Compound & Space group & Case & Theory & Remark & Result & measured \\
\hline
magnesium zinc sulfide (MgZn$_{3}$S$_{4}$) & P$\bar{4}$3m, #215 & - & a calculation of effective masses (r²SCAN on HSE06's structure, without spin-orbit coupling) & - & distance from the electrons' edge to the other spin's 0.00 eV; electrons' distance to the next band at their edge 1.00 eV; holes' least distance to the next band, among the states near their edge 0.00 eV; hole mass in the lightest direction 0.94 mₑ; hole mass in the heaviest direction 0.94 mₑ; distance from the holes' edge to the other spin's 0.00 eV & - \\
cerium neodymium bromide (CeNdBr$_{5}$) & P2$_{1}$/m, #11 & - & HSE06 & 4f levels left out & computed least direct gap 1.17 eV & - \\
magnesium zinc oxide (MgZnO$_{2}$) & R$\bar{3}$m, #166 & - & HSE06 & - & computed least direct gap 4.84 eV & MgZnO2 (alloy, P63mc): band gap 4.5 eV (film) \\
ScFeB4 & Pbam & (211) surface, ending in ScFeB4 over ScFeB4 & r2SCAN & - & surface energy 2.6 J/m2 & - \\
SnSiO$_{4}$ & P3$_{1}$21, #152 & - & r2SCAN & - & bulk modulus 28 GPa & - \\
LaCuAu4Ga2 & R-3m & - & r2SCAN & - & permittivity at 633 nm (ε1) -11; permittivity at 633 nm (ε2) 15 & - \\
Zr-Ti-Pd compound ZrTiPd & P4/nmm, #129 & - & PBEsol+DMFT & - & largest lasting moment of a d shell in the paramagnet 0.141 μB; largest instantaneous moment of a d shell 1.666 μB; mass enhancement of the quasiparticles 1.089 & - \\
V-Cu compound V$_{2}$Cu & Fmmm, #69 & biaxially strained by +0.8% in the (001) plane & PBEsol & - & volume 12 Å³/atom & - \\